ZrPt2Ni (space group P4/mmm) was studied in r2SCAN, where its volume equals 15.2 Å³ per atom.
Bi2Sb2Se3Te3 (space group P2/m) was studied in LDA, where its volume equals 29.3 Å³ per atom.
C16H14K2N6O5 (space group C2, No. 5) was studied in r2SCAN+rVV10, where its volume equals 10.3 Å³ per atom. Experimentally, it has a volume of 11.07 Å³/atom (296 K, diffraction).
Cs2BiF6 (space group Fm-3m, No. 225) was studied in PET-MAD-S 1.6 (machine-learned potential), where its volume equals 22.5 Å³ per atom.
NbW2MoB4 (space group Amm2, No. 38) was studied in HSE06, where its volume equals 10.5 Å³ per atom.
HfFePb (space group Pnma) was studied in PBEsol, where its volume equals 18.2 Å³ per atom.
Within HSE06, Sn3Pb3Si2 (space group P3m1, No. 156) is found to have a volume of 33.0 Å³ per atom.
Within HSE06, Y2InGaC2O2 (space group P3m1, No. 156) (superlattice with 2/2 periodicity) is found to have a volume of 14.6 Å³ per atom.
Within r2SCAN, La2Au3Ga (space group Pmm2, No. 25) is found to have a volume of 24.0 Å³ per atom.
Within r2SCAN, chalcopyrite Ga2AsSb is found to have a volume of 25.6 Å³ per atom.
KNaPtF6 (space group P312) was studied in r2SCAN, where its volume equals 17.0 Å³ per atom.
Fr5CuO2Te (space group P4/mmm, No. 123) (biaxial ε_∥ = -2%, (110) plane) was studied in PBEsol, where its volume equals 37.6 Å³ per atom.